Simulation summary

Cu2C4N2H4IBr in P1 was studied in LDA (remark: doubtful), where its hole mass (harmonic mean over directions) equals 1.146 m_e. Li5CrCl8 in Cmmm, no. 65 was studied in r2SCAN+U, where its electron mass (along c) equals 2.9 m_e and its electron mass (along a) equals 3.5 m_e. In3ThCl7 in Cm was studied in r2SCAN+rVV10, where its electron mass (along b) equals 0.41 m_e, its electron mass (normal to the ab plane) equals 2.1 m_e and its electron mass (along a) equals 3.0 m_e. MnBPO in Pmc2_1, no. 26 was studied in r²SCAN, where its nearest neighbours (B–O) equals 1.47 Å, its nearest neighbours (B–P) equals 2.03 Å and its nearest neighbours (Mn–P) equals 2.37 Å. Sc2Fe2GeSiC in Cm, no. 8 was studied in r²SCAN (remark: metallic, and in good metals electrons carry most of the heat), where its bulk over shear modulus equals 1.71, its longitudinal sound speed equals 6.56 km/s, its transverse sound speed equals 3.76 km/s, its mean sound speed equals 4.18 km/s, its Debye temperature equals 511 K and its minimum lattice thermal conductivity equals 1.3 W/(m K). Within mBEEF, TaCoRh6 in P4/mmm, no. 123 is found to have a net moment of 0.42 μB per atom. the Hg2Cd (101) surface in I4/mmm, no. 139 (terminated by Hg over Cd) was studied in r²SCAN, where its work function equals 4.18 eV. Within HSE06, the (001) surface of iron(III) hydrogen pyrophosphate (FeHP2O7) in P2_1/c, no. 14 (terminated by H over Fe, from the bulk band edges) is found to have a surface electron affinity of 6.60 eV. Within r2SCAN+rVV10, Li2CdI4 in I-4, no. 82 is found to have a field gradient Vzz (Cd) of -0.49 ×10²¹ V/m², a field gradient's asymmetry (Cd) of 0.00, a field gradient Vzz (I) of 29.8 ×10²¹ V/m², a field gradient's asymmetry (I) of 0.46, a quadrupole coupling size (I) of 496 MHz and a highest NQR line (I) of 143 MHz. Sr3SiO in Pnma was studied in PBEsol, where its volume equals 25.1 Å³ per atom. When it is measured, the volume is 25.54 Å³/atom (diffraction). Within r2SCAN+rVV10, the WMo2Se6 (0001) surface in P-6m2, no. 187 (terminated by Se over Mo, Se and Se, from the bulk band edges) is found to have a surface electron affinity of 4.10 eV. Within r2SCAN + spin-orbit coupling, electrons as charge carriers in zinc-blende boron phosphide is found to have a Seebeck coefficient at 900 K (doping 1e+18 per cm³) of -673 μV/K, a Seebeck coefficient at 900 K (doping 1e+19 per cm³) of -476 μV/K, a Seebeck coefficient at 900 K (doping 1e+20 per cm³) of -281 μV/K and a Seebeck coefficient at 900 K (doping 1e+21 per cm³) of -114 μV/K. Sr3Pd7Ga2 in R-3m, no. 166 was studied in r²SCAN, where its volume equals 19.5 Å³ per atom. Within r2SCAN+rVV10 shifted to the HSE06 gap, Rb4Ce3DyS8 in R-3m is found to have a refractive index at long wavelengths of 2.00, an electronic permittivity of 3.99, a refractive index at 589 nm of 2.05, a birefringence at long wavelengths of 0.087, a birefringence at 589 nm of 0.102 and a Abbe number of 24. Within r2SCAN+rVV10, thorium diantimonide (ThSb2) in P4/nmm, no. 129 is found to have a wavelength (dip in reflectance) of 670 nm and a reflectance (dip in reflectance) of 41 %. Ge2SiC in P3m1, no. 156 was studied in PET-MAD-S 1.6 (machine-learned potential), where its lowest optical phonon at the zone centre (negative if imaginary) equals 57.41 cm⁻¹.